Fe2Sr2OS2F2 in I4/mmm
functional: rSCAN
calculated band gap: 0.0 eV

ReCuO3F2 in P21/m
functional: HSE06 hybrid DFT
calculated band gap: 1.2 eV

HfOS (hafnium oxysulfide) in P213, (001) slab, 8.4 Å film
functional: DFT-LDA
calculated band gap: 2.0 eV

Ti2CSn MAX phase in P63/mmc, -2% uniaxial strain along [0001]
functional: PW91
calculated band gap: 0.0 eV

VFe2Si in Fm-3m
functional: r2SCAN meta-GGA
calculated band gap: 0.0 eV

MoP in P-6m2, -2.4% uniaxial strain along [0001]
functional: r2SCAN meta-GGA
calculated band gap: 0.0 eV
measured: unstrained MoP (P-6m2): band gap = 0 eV (a metal, no gap)

BaCO3 (barium carbonate) in R3m, +3% uniaxial strain along [0001]
functional: GW (G0W0 from PBE)
calculated band gap: 6.9 eV

Ru2TaTi in P-6m2
functional: DFT (PBEsol)
calculated band gap: 0.0 eV

SbF5 (antimony pentafluoride) in I4/m
functional: HSE06 hybrid DFT
calculated band gap: 6.3 eV

β1-AlCu3 in Fm-3m, at 10 GPa
functional: DFT (PBEsol)
calculated band gap: 0.0 eV

wurtzite aluminum nitride, +1.5% uniaxial strain along [1-100]
functional: HSE06@PBE
calculated band gap: 5.4 eV
measured: unstrained AlN (2H, P63mc): band gap = 6.2 eV (direct)

CaAl2Si2-type Cd2BaAs2 in P-3m1, on the lattice of BaMg2As2
functional: optB88-vdW
calculated band gap: 0.3 eV
measured: unstrained Cd2BaAs2 (P-3m1): band gap = 0.73 eV (powder, photoluminescence)

antifluorite sodium sulphide, -1.5% biaxial strain in the (110) plane
functional: PBE0@PBE
calculated band gap: 4.3 eV

ScOF in R-3m
functional: r2SCAN+D4
calculated band gap: 4.9 eV

Bi3AgRb in I4mm
functional: r2SCAN meta-GGA
calculated band gap: 0.0 eV

Li2PdAl in F-43m
functional: DFT (PBEsol)
calculated band gap: 0.0 eV

InHTe in P213
functional: r2SCAN meta-GGA
calculated band gap: 2.5 eV

HfScTlS4 in Cmc21
functional: r2SCAN+rVV10
calculated band gap: 0.5 eV

BiRaO2Br in I41/amd
functional: DD-r2SCANH with spin-orbit coupling
calculated band gap: 4.8 eV

Au4Ag9Li3Te8 in R3
functional: HSE06 hybrid DFT
calculated band gap: 0.8 eV

alpha-Bi2O2(SeO3) in Aem2
functional: HSE06 hybrid DFT
calculated band gap: 4.2 eV

ordered Mg0.5Hg0.5Se in R3m, (11-20) slab, 6.4 Å film
functional: HSE06@PBE
calculated band gap: 2.2 eV

ordered Rb0.5K0.5Sn in C2/c
functional: r2SCAN meta-GGA
calculated band gap: 1.0 eV

TlCl3 in I4/mmm
functional: r2SCAN+rVV10
calculated band gap: 2.3 eV